Simulation summary

Calculations on Cu8Mg3Zr (P3m1) with r²SCAN yield a nearest-neighbour Cu–Cu distance of 2.43 angstrom, a shortest Mg–Cu distance of 2.81 angstrom and a shortest Zr–Cu distance of 2.88 angstrom.
Calculations on BaGeNi (C2/m) with r²SCAN yield a calculated band gap Eg of 0.0 eV.
With HSE, we obtain for BaLiSb (P6_3/mmc) a calculated minimum direct energy gap of 1.46 eV.
With r2SCAN+rVV10, we obtain for a sheet of MnNb2S6 (C2/m) (1 layer) (remark: not the ground state) a net magnetic moment μ of 0.3 μB per atom.
When unstrained N2SrTi (P4/nmm) is measured, the band gap is 1.63 eV (polycrystal, optical absorption edge). Calculations on N2SrTi (R-3m) (at the lattice parameters of SrHfN2) with HSE yield a calculated min. direct gap of 1.632 eV.
Calculations on MoCo (P4/mmm) with LDA (remark: without LO-TO splitting) yield a highest-frequency Γ mode without LO–TO splitting of 241 cm-1.
With r2SCAN + SOC, we obtain for holes in Mg2AuGaSe4 (I-42m) (remark: The undoped crystal's own electrons and holes change the coefficient by 10 μV/K or more up to 10¹⁸ per cm³ at 900 K, and the second set's often at heavier doping and lower temperature too. Those values hang on the gap, and on giving electrons and holes the same relaxation time. r2SCAN usually makes a gap too narrow. HSE06 gives these bands a gap of 1.85 eV) a highest power factor normalised by the relaxation time at 300 K of 25 ×10¹⁰ W/(m K² s), a highest power factor normalised by the relaxation time at 600 K of 32 ×10¹⁰ W/(m K² s) and a highest power factor normalised by the relaxation time at 900 K of 39 ×10¹⁰ W/(m K² s).
With r2SCAN+U, we obtain for AsCrO4 (Imma) a stiffness coefficient c44 of 49.5 GPa, a stiffness coefficient c55 of 53.8 GPa and a stiffness coefficient c66 of 53.8 GPa.
Calculations on substitutional N on the O site in FNaO4PY (C2/m) (8j site at (0.19, 0.32, 0.65), most favorable growth conditions for the defect) with r2SCAN with HSE06 band edges yield a formation energy E_f of the defect with charge 0 for a Fermi level at the top of the valence band of 2.17 eV and a formation energy E_f of the defect with charge -1 for a Fermi level at the top of the valence band of 5.10 eV.
With r²SCAN, we obtain for a dilute Cu solute in Ti3TaNbC4N (Cm) a dissolution energy of copper of 3.04 eV, a copper solution energy E_sol at saturation of 3.04 eV and a volume change per Cu solute atom of -0.4 Å3.
Calculations on n-type conduction in CsF7Sb2 (C2/c) with r2SCAN + SOC yield a Seebeck coefficient (1e+18 cm⁻³ doping, 300 K) of -573 uV/K, a Seebeck coefficient (1e+19 cm⁻³ doping, 300 K) of -376 uV/K, a Seebeck coefficient (1e+20 cm⁻³ doping, 300 K) of -187 uV/K and a Seebeck coefficient (1e+21 cm⁻³ doping, 300 K) of -40 uV/K.
Calculations on C2MgN2S2 (P2_1/c) with r2SCAN+D3(BJ) yield a cell volume per atom of 17 Å³/atom.
Calculations on Mo10PSi5 (I422) with r²SCAN yield a color coordinate L* of 78, an a* (CIELAB colour) of 1, a CIELAB b* of -2 and a CIELAB chroma of 3.
With r2SCAN+rVV10 shifted to the HSE06 gap, we obtain for GeScSe3Tl (P2_1/m) a n(0) of 3.10, an optical dielectric constant of 9.63, a refractive index at 589 nm of 3.56, a long-wavelength birefringence of 0.361, a birefringence Δn at 589 nm of 0.602 and a lowest photon energy with direct absorption coefficient α_dir ≥ 1 μm⁻¹ of 1.67 eV.
Calculations on Sc2HfN (C2/m) with r²SCAN yield a calculated band gap Eg of 0.0 eV.
With r2SCAN+D3(BJ), we obtain for anti-PbCl2-type Rb2Te an orientationally averaged electronic relative permittivity εr,∞ of 3.632 and a polarization-averaged long-wavelength refractive index of 1.906.